Crystal, Space group, Case, Functional, Remark, Result, experiment
(10-11)-oriented Ba2La2MgTi3O12 surface, R-3m, -, r2SCAN meta-GGA, perhaps lowered by a distortion, surface energy σ 1.23 J/m^2, -
PbMgO3, R3c, -, r2SCAN meta-GGA, -, atomic volume 12.1 Å³ per atom, -
ScHfN, P3m1, -, r2SCAN meta-GGA, -, modulus of elasticity in shear 72.8 GPa; Young's modulus 186 GPa; Poisson's ratio ν 0.28; ρ_calc 8.36 g/cm^3; bulk modulus (K) 138 GPa; universal anisotropy index (5G_V/GR + KV/KR − 6) 2.5, -
Zn3(AsO4)2·8H2O, C2/m, electron carriers, r²SCAN + spin-orbit coupling, -, peak thermoelectric power factor per relaxation time at room temperature 2.8 ×10¹⁰ W/(m K² s); peak thermoelectric power factor per relaxation time at 600 K 7.6 ×10¹⁰ W/(m K² s); peak thermoelectric power factor per relaxation time at 900 K 14 ×10¹⁰ W/(m K² s), -
wurtzite GaSb, -, "iron incorporated on the gallium sublattice, defect formation energy minimized over growth conditions", r²SCAN+rVV10 with HSE06 band edges, -, charge-state +1 formation energy (EF at the VB maximum) 1.96 eV; charge-state 0 formation energy (EF at the VB maximum) 1.33 eV; charge-state -1 formation energy (EF at the VB maximum) 1.48 eV; charge-state -2 formation energy (EF at the VB maximum) 2.28 eV, -
Li5OsO6, C2/m, -, r2SCAN meta-GGA, -, energy offset ΔE to the next same-spin valence band 1.34 eV, -
IrTi4Al5, P4/mmm, -, BEEF-vdW, -, E_form -0.51 eV/atom, -
Nb3Mo3SnGe, R3, -, PET-OMAD-S (machine-learned potential), -, bulk modulus B 189 GPa, -
Ta3Cr8Si8, Pnma, -, r2SCAN meta-GGA, -, 5d-projected electron count per Ta site in the occupied bands 4.3; DOS-weighted average of E − EF over occupied Ta 5d states -3.08 eV; 3d-projected electron count per Cr site in the occupied bands 5.2; DOS-weighted average of E − EF over occupied Cr 3d states -2.34 eV; 3p-projected electron count per Si site in the occupied bands 2.9; DOS-weighted average of E − EF over occupied Si 3p states -4.21 eV, -
L10 CuAu, P4/mmm, (101) surface, RPBE, relaxed again to a volume 8% larger than its try's, DFT-RPBE adsorption energy E_ads of N 2.23 eV, -
Ba2CuInS4, P-4m2, -, r2SCAN meta-GGA, -, net magnetic moment μ 0.00 μB per atom, -
GaAl4Sb5, Imm2, at a temperature of 600 K, r²SCAN+rVV10, -, median mean free path of heat carriers 330 nm; median velocity of the phonons responsible for heat conduction 2.5 km s⁻¹; median phonon scattering time for heat-carrying modes 130 ps, -
Bi2CuAgO4, P-6m2, -, GGA-PBEsol, doubtful, εs 51.9, -
perovskite KTaO3, -, [001]–[110] shear strain: +1.8%, r2SCAN meta-GGA, without LO-TO splitting, highest phonon wavenumber at q = 0 (without LO–TO splitting) 539 cm^-1, "unstrained KTaO3 (Pm-3m): highest zone-centre phonon = 543 cm⁻¹ (powder, 300 K, infrared reflectivity)"
Ti2InS, R3m, -, r2SCAN meta-GGA, -, reflectance at 450 nm 51 %; reflectance at 550 nm 54 %; reflectance at 633 nm 53 %; reflectance at 650 nm 53 %, -
Fe2Pd9Te, P4/mmm, -, r2SCAN meta-GGA, -, atomic volume 15.2 Å³ per atom, -
Y4NiIn, F-43m, -, r2SCAN meta-GGA, "metallic, and in good metals electrons carry most of the heat", B/G 2.41; P-wave velocity VP 4.10 km s⁻¹; transverse acoustic velocity 2.12 km s⁻¹; average speed of sound 2.37 km s⁻¹; Debye temperature 238 K; glass limit of κ_lat 0.53 W m⁻¹ K⁻¹, -
Ca2EuBi2, P-3m1, -, r²SCAN + spin-orbit coupling, -, orbital moment per Eu atom (M ∥ a) -0.042 μB, -
ZnGa2Te3Se, P1, -, HSE06 + spin-orbit coupling, -, thermoelectric power of the undoped crystal at 900 K with density-of-states scattering -718 μV/K, -
BaAgP, I41md, -, r²SCAN+rVV10, -, theoretical minimum vertical gap between the valence and conduction bands 0.44 eV, -
K3Tl3SnBr8, R-3m, -, r²SCAN+rVV10, -, EFG tensor eigenvalue Vzz for Sn 0.185 ×10²¹ V/m²; quadrupole asymmetry parameter for tin 0.00, -
ScIn3S6, R3, -, r2SCAN meta-GGA, -, shortest In–S distance 2.56 Å; shortest Sc–S distance 2.56 Å, -
Ta2IrS6, C2/m, -, r²SCAN+rVV10, -, Im ε_inter at ħω = 0.5 eV 7.3; Im ε_inter at ħω = 0.75 eV 2.0; Im ε_inter at ħω = 1 eV 1.4; Im ε_inter at ħω = 1.25 eV 2.3; Im ε_inter at ħω = 1.5 eV 3.0; Im ε_inter at ħω = 2 eV 4.1, -
Mg2Ag3PdAl4, P1, under uniaxial strain of +1.6% in the [100] direction, r2SCAN meta-GGA, -, longest Pd bond length in the first coordination shell 3.071 Å; average transverse strain -0.528 %, -